Simulation summary

| Crystal | Space group | System | Method | Remark | Result | measured |
|---|---|---|---|---|---|---|
| HfFeSb | P-62m | - | DFT (r2SCAN) | - | total magnetic moment per atom 0.00 μ_B/atom | - |
| Zn7AlSn8As16 | I-4, tetragonal | (101) surface | DFT (r2SCAN) | - | surface energy 0.57 J m-2 | - |
| CaSeO4 | Cmce | (100) surface, ending in O over CaSeO2 | DFT (r2SCAN) | - | outward relaxation of surface O atoms relative to the slab center 0.01 Å | - |
| P-62m Pd2Si(10-10) on I41md TaP(001) | - | - | r2SCAN+rVV10 | - | d_min (film–substrate) 2.62 Å; work function of the film minus that of the substrate 0.194 eV | - |
| BaIrSi2 | R-3m, rhombohedral | - | DFT (r2SCAN) | - | 450 nm reflectance 28 %; 550 nm reflectance 42 %; 633 nm reflectance 46 %; 650 nm reflectance 47 % | - |
| TaN(10-10) (P-6m2) contact on KAs(001) | - | - | r2SCAN+rVV10 with HSE06 band edges | this method failed a lab check: a barrier's change between two metals on one substrate | n-type barrier height 1.25 eV; p-type barrier height 0.0986 eV | - |
| CaMgNi4 | F-43m, cubic | - | DFT (r2SCAN) | doubtful: it includes the strain energy of another functional's geometry | E_form -0.12 eV/atom | - |
| Sc5HfC4 | C2/m, monoclinic | - | DFT (r2SCAN) | - | DOS(EF) 0.19 per eV per atom | - |
| Fe2O3 | C2/m, monoclinic | - | r2SCAN+U+rVV10 | - | bulk modulus B 177 GPa | Fe2O3 (hematite, R-3c): bulk modulus = 202.7 GPa (polycrystal, 298 K, isothermal, ultrasonic interferometry) |
| SrInAlTe4 | P4/nbm | (100) surface, 4.1 Å film | hybrid DFT (HSE06) | - | E_vac − E_CBM 3.45 eV | - |
| HfV2MoO10 | Pmn21 | In substituting for Hf, 1 in 4 | DFT (r2SCAN) | - | calculated maximum gap around the Fermi energy 2.216 eV; calculated HOMO-LUMO energy gap ΔEHL 0.134 eV | - |
| CuAu(101) on TaN-ended Ta2N(10−11) (ε-Fe2N structure) | - | - | r2SCAN+rVV10 | - | ideal work of separation (W_sep) 2.46 J m-2; W_adh (upper limit 2 × metal surface energy) 2.46 J m-2; contact angle 42 deg; interfacial separation 1.97 Å | - |
| Np(P2S6)2 | I41/a | - | r2SCAN and PBEsol+U | - | highest polar LO phonon frequency 626 cm-1 | - |
| Sb2SeTe2 | P2/m, monoclinic | 2D sheet, 2 layers thick | HSE12 | - | E_vac − E_CBM 4.41 eV | - |
| rock-salt CaSe | Fm-3m | - | B3LYP | - | bulk modulus B 48 GPa | bulk modulus = 51 GPa (equation of state) |
| ZrNbSi2As2 | P4mm, tetragonal | Zr-site Ti (TiZr), 1 of 4 replaced | r2SCAN+SOC | - | N(E) within ~0.4 eV of EF 0.272 states/eV per atom | - |